According to DFT-r2SCAN, Nb₆VNi [I4/mmm, No. 139] has an energy above hull of 100 meV/atom, a cohesive energy of 5.97 eV/atom, a states at Fermi level of 0.89 per eV per atom, an unenhanced Sommerfeld coefficient of 16.80 mJ/(mol K²) and a density of 8.34 g/cm³. At the DFT-r2SCAN level, Sr₂LaPd₄Ge₄ [Immm, No. 71] shows an energy above hull of 0.0 meV/atom, a cohesive energy of 4.43 eV/atom, a states at Fermi level of 0.47 per eV per atom, an unenhanced Sommerfeld coefficient of 12.2 mJ/(mol K²) and a density of 7.17 g/cm³. According to DFT-PBEsol, α-Ga₂O₃ has a mean linear thermal expansion coefficient at 300 K of 6.997 10⁻⁶/K, a mean Grüneisen parameter at 300 K of 1.425, a heat capacity at constant pressure at 300 K of 94.90 J/(mol K) and an entropy at 298.15 K of 84.20 J/(mol K). Measurements on Ga2O3 (R-3c) find a linear thermal expansion coefficient of 9.347 10⁻⁶/K (along c, 273 K, constant). Measurements on Ga2O3 (C2/m) find a standard entropy of 85 J/(mol K) (298.15 K, evaluated compilation). Measurements on Ga2O3 (rhombic) find a heat capacity of 92.1 J/(mol K) (298 K). At the PBEsol+DMFT level, Hf3Ni2Ga [P4/mmm] shows an electronic heat capacity coefficient γ of 11.730 mJ/(mol K²). According to DFT-r2SCAN, ZrPtSi₃ [P2/m, No. 10] has an energy above hull of 76 meV/atom, a cohesive energy of 5.74 eV/atom, a states at Fermi level of 0.24 per eV per atom, an unenhanced Sommerfeld coefficient of 2.80 mJ/(mol K²), a density of 7.39 g/cm³ and a formation energy with spin-orbit coupling of -0.661 eV/atom. According to PBEsol+DMFT, NiS2 [P-3m1] (on the lattice of NiSe2) has an electronic heat capacity coefficient γ of 4.590 mJ/(mol K²). According to DFT-r2SCAN, Mn5B3 [I4/mcm] has an energy above hull of 42 meV/atom, a cohesive energy of 4.65 eV/atom, a states at Fermi level of 0.39 per eV per atom, an unenhanced Sommerfeld coefficient of 7.36 mJ/(mol K²) and a density of 7.00 g/cm³. According to DFT-r2SCAN, NiCu₂Al [P4/mmm, No. 123] has a lowest optical phonon at the zone centre (negative if imaginary) of 186.8 cm⁻¹, a mean linear thermal expansion coefficient at 300 K of 12.64 10⁻⁶/K, a mean Grüneisen parameter at 300 K of 1.917, a heat capacity at constant pressure at 300 K of 94.76 J/(mol K) and an entropy at 298.15 K of 113.84 J/(mol K). At the PBEsol+DMFT level, MoTeSe [Pmn2₁, No. 31] shows an electronic heat capacity coefficient γ of 2.466 mJ/(mol K²). According to DFT-r2SCAN, ZrRuGa [P-62m, No. 189] has an energy above hull of 0.0 meV/atom, a cohesive energy of 5.65 eV/atom, a states at Fermi level of 0.27 per eV per atom, an unenhanced Sommerfeld coefficient of 1.95 mJ/(mol K²) and a density of 8.81 g/cm³. At the r2SCAN, quasi-harmonic to first order, at constant pressure, with the electrons' part, if any level, Mn₇Ni₄Al₅ [P4mm, No. 99] shows a heat capacity at constant pressure at 300 K by r2SCAN of 376 J/(mol K). At the PBEsol+DMFT level, Ti₂AlN [P6₃/mmc, No. 194] (under biaxial strain of -0.75% in the (11-20) plane) shows an electronic heat capacity coefficient γ of 5.556 mJ/(mol K²). In the lab, unstrained Ti2AlN (MAX phase, P63/mmc) shows a Sommerfeld coefficient of 5.92 mJ/(mol K²) (low-temperature heat capacity). According to DFT-r2SCAN, SrLaCu₂Si₂ [P-3m1, No. 164] has an energy above hull of 9 meV/atom, a cohesive energy of 4.35 eV/atom, a states at Fermi level of 0.30 per eV per atom, an unenhanced Sommerfeld coefficient of 4.20 mJ/(mol K²) and a density of 5.13 g/cm³. At the PBEsol+DMFT level, TiS₂ [P6₃/mmc, No. 194] shows an electronic heat capacity coefficient γ of 0.780 mJ/(mol K²). In experiments on TiS2 (P-3m1), the Sommerfeld coefficient is 0.81 mJ/(mol K²) (metallic, degenerate sample, low-temperature heat capacity). According to a learned potential, harmonic, at constant volume, without any electrons' part, on a structure that the potential relaxed and DFT didn't, Ba₂Nb₂O₇ [Ima2, No. 46] has a harmonic heat capacity at 298 K by a learned potential of 217 J/(mol K). According to r2SCAN+U, harmonic, CuCr2O4 [I41/amd] has a ratio of the lowest phonon gap's upper edge to its lower (1 if there is no gap) by r2SCAN+U of 1, a zero-point energy by r2SCAN+U of 72.9 meV per atom and a vibrational entropy at 298 K by r2SCAN+U of 114.8 J/(mol K). As measured, it has a standard entropy of 130.5 J/(mol K) (tetragonal, 298 K).